| compound | space group | case | functional | result | observed |
|---|---|---|---|---|---|
| cubic Mn23Ho6 | Fm-3m, no. 225 | - | DFT-r2SCAN | formation energy relative to the convex hull 0.0 meV atom⁻¹; total DOS at the Fermi energy 0.43 per eV per atom; unrenormalized Sommerfeld coefficient γ0 29.3 mJ/(mol K²); D_calc 7.35 g/cc; net non-4f magnetic moment 34.86 μB per formula unit | - |
| monoclinic SnPuK2Te4 | P2/m, no. 10 | - | r2SCAN+rVV10 | formation energy relative to the convex hull 41 meV atom⁻¹; cohesive energy (E_coh) 3.42 eV atom⁻¹; total DOS at the Fermi energy 0.60 per eV per atom; unrenormalized Sommerfeld coefficient γ0 11.36 mJ/(mol K²); D_calc 5.51 g/cc; formation energy per atom including spin-orbit coupling -1.030 eV atom⁻¹ | - |
| orthorhombic InIrRuY2 | Imm2, no. 44 | - | DFT-r2SCAN | formation energy relative to the convex hull 9 meV atom⁻¹; cohesive energy (E_coh) 5.47 eV atom⁻¹; total DOS at the Fermi energy 0.49 per eV per atom; unrenormalized Sommerfeld coefficient γ0 5.80 mJ/(mol K²); D_calc 9.04 g/cc; formation energy per atom including spin-orbit coupling -0.655 eV atom⁻¹ | - |
| hexagonal GaS | P-6m2, no. 187 | - | r2SCAN+rVV10 | Cv(50 K) 11.4 J/(mol K); Cv(100 K) 24.6 J/(mol K); Cv(200 K) 39.4 J/(mol K); Cv(298 K) 44.6 J/(mol K); Cv(600 K) 48.4 J/(mol K); Cv(1000 K) 49.4 J/(mol K) | GaS (P63/mmc): heat capacity = 46 J/(mol K) (298.15 K) |
| cubic Cu2P | Fm-3m, no. 225 | - | DFT-r2SCAN | min. optical phonon freq. at Γ (imag. as negative) 146.7 cm^-1; coefficient of linear expansion at 300 K averaged over the three principal axes 15.86 10⁻⁶/K; Grüneisen constant γ at 300 K 2.138; Cp at 300 K 72.36 J/(mol K); entropy at 298.15 K 97.41 J/(mol K) | - |
| orthorhombic ScCuSrSe2S | Cmcm, no. 63 | - | DFT-r2SCAN | Cv(50 K) 48.0 J/(mol K); Cv(100 K) 99.0 J/(mol K); Cv(200 K) 132.6 J/(mol K); Cv(298 K) 141.6 J/(mol K); Cv(600 K) 147.6 J/(mol K); Cv(1000 K) 148.8 J/(mol K) | - |
| Y2TiGaN | P4/mmm | - | DFT-r2SCAN | formation energy relative to the convex hull 77 meV atom⁻¹; cohesive energy (E_coh) 5.19 eV atom⁻¹; total DOS at the Fermi energy 0.35 per eV per atom; unrenormalized Sommerfeld coefficient γ0 4.10 mJ/(mol K²); D_calc 5.40 g/cc | - |
| tetragonal IrRu | P4/mmm, no. 123 | - | DFT-PBEsol | entropy at 298.15 K 64.12 J/(mol K) | - |
| K2H7P3O9 | P-1 | - | DFT-r2SCAN | Cv(50 K) 86 J/(mol K); Cv(100 K) 153 J/(mol K); Cv(200 K) 223 J/(mol K); Cv(298 K) 273 J/(mol K); Cv(600 K) 384 J/(mol K); Cv(1000 K) 449 J/(mol K) | - |
| triclinic TaMnO4 | P-1, no. 2 | - | harmonic phonons (r2SCAN, with PBEsol+U's Born charges) | upper edge divided by lower edge of the lowest-frequency gap in the r2SCAN phonon spectrum (set to 1 without a gap) 1.01; zero-point energy (r2SCAN) 70.7 meV atom⁻¹; vibrational contribution to the entropy at 298 K using the r²SCAN functional 106.8 J/(mol K); molar heat capacity at constant volume at 298 K (harmonic, r²SCAN) 111.6 J/(mol K) | - |
| tetragonal Nb5Ca3Ba8O24 | I4/mmm, no. 139 | - | DFT-r2SCAN | formation energy relative to the convex hull 36 meV atom⁻¹; cohesive energy (E_coh) 6.24 eV atom⁻¹; total DOS at the Fermi energy 0.24 per eV per atom; unrenormalized Sommerfeld coefficient γ0 23.2 mJ/(mol K²); D_calc 5.74 g/cc | - |
| orthorhombic Ni2VSi3 | Ibam, no. 72 | - | PBEsol+DMFT | Sommerfeld coefficient γ 9.066 mJ/(mol K²) | - |
| FeSbS | P21/c | - | DFT-PBEsol | min. optical phonon freq. at Γ (imag. as negative) 105.8 cm^-1; coefficient of linear expansion at 300 K averaged over the three principal axes 7.861 10⁻⁶/K; Grüneisen constant γ at 300 K 1.461; Cp at 300 K 65.97 J/(mol K); entropy at 298.15 K 71.37 J/(mol K) | - |
| orthorhombic NiLa2Sb | Pnma, no. 62 | uniaxially strained by -1% along [001] | PBEsol+DMFT | Sommerfeld coefficient γ 9.400 mJ/(mol K²) | - |
| TiTaFe4 | P-3m1 | - | DFT-r2SCAN | formation energy relative to the convex hull 11 meV atom⁻¹; cohesive energy (E_coh) 5.36 eV atom⁻¹; total DOS at the Fermi energy 0.79 per eV per atom; unrenormalized Sommerfeld coefficient γ0 11.22 mJ/(mol K²); D_calc 9.34 g/cc; formation energy per atom including spin-orbit coupling -0.142 eV atom⁻¹ | - |
| monoclinic Mn2Ca2O2SeS | Cm, no. 8 | - | DFT-r2SCAN | vib. entropy (50 K) 19.2 J/(mol K); vib. entropy (100 K) 67.2 J/(mol K); vib. entropy (200 K) 156.0 J/(mol K); vib. entropy (298 K) 221.6 J/(mol K); vib. entropy (600 K) 352.0 J/(mol K); vib. entropy (1000 K) 452.0 J/(mol K) | - |
| hcp Ba | P63/mmc, no. 194 | - | DFT-PBEsol | entropy at 298.15 K 62.44 J/(mol K) | Ba (Im-3m): standard entropy = 62.35 J/(mol K) (298.15 K, assessed calorimetry) |
| hexagonal Zn2Ir3Ba | P6/mmm, no. 191 | - | DFT-r2SCAN | formation energy relative to the convex hull 86 meV atom⁻¹; cohesive energy (E_coh) 4.63 eV atom⁻¹; total DOS at the Fermi energy 0.88 per eV per atom; unrenormalized Sommerfeld coefficient γ0 12.48 mJ/(mol K²); D_calc 12.92 g/cc; formation energy per atom including spin-orbit coupling -0.252 eV atom⁻¹ | - |
| tetragonal Ir3Hf2Mg | P4/mmm, no. 123 | - | DFT-r2SCAN | formation energy relative to the convex hull 70 meV atom⁻¹; cohesive energy (E_coh) 6.85 eV atom⁻¹; total DOS at the Fermi energy 0.36 per eV per atom; unrenormalized Sommerfeld coefficient γ0 5.10 mJ/(mol K²); D_calc 15.94 g/cc; formation energy per atom including spin-orbit coupling -0.879 eV atom⁻¹ | - |
| orthorhombic FeTiH | Pmma, no. 51 | - | PBEsol+DMFT | Sommerfeld coefficient γ 5.328 mJ/(mol K²) | - |
| monoclinic Ir2EuBa3O9 | C2/c, no. 15 | - | DFT-r2SCAN | formation energy relative to the convex hull 2 meV atom⁻¹; cohesive energy (E_coh) 5.45 eV atom⁻¹; total DOS at the Fermi energy 0.26 per eV per atom; unrenormalized Sommerfeld coefficient γ0 9.2 mJ/(mol K²); D_calc 8.13 g/cc; formation energy per atom including spin-orbit coupling -2.257 eV atom⁻¹ | - |
| Sr2IrRh3 | R-3m | - | PBEsol+DMFT | Sommerfeld coefficient γ 19.410 mJ/(mol K²) | - |
| tetragonal Au2AgY3 | P4/mmm, no. 123 | - | DFT-r2SCAN | formation energy relative to the convex hull 23 meV atom⁻¹; cohesive energy (E_coh) 4.40 eV atom⁻¹; total DOS at the Fermi energy 0.53 per eV per atom; unrenormalized Sommerfeld coefficient γ0 7.44 mJ/(mol K²); D_calc 9.14 g/cc; formation energy per atom including spin-orbit coupling -0.743 eV atom⁻¹ | - |
| tetragonal IrCrHf2 | P4/mmm, no. 123 | - | PBEsol+DMFT | Sommerfeld coefficient γ 11.812 mJ/(mol K²) | - |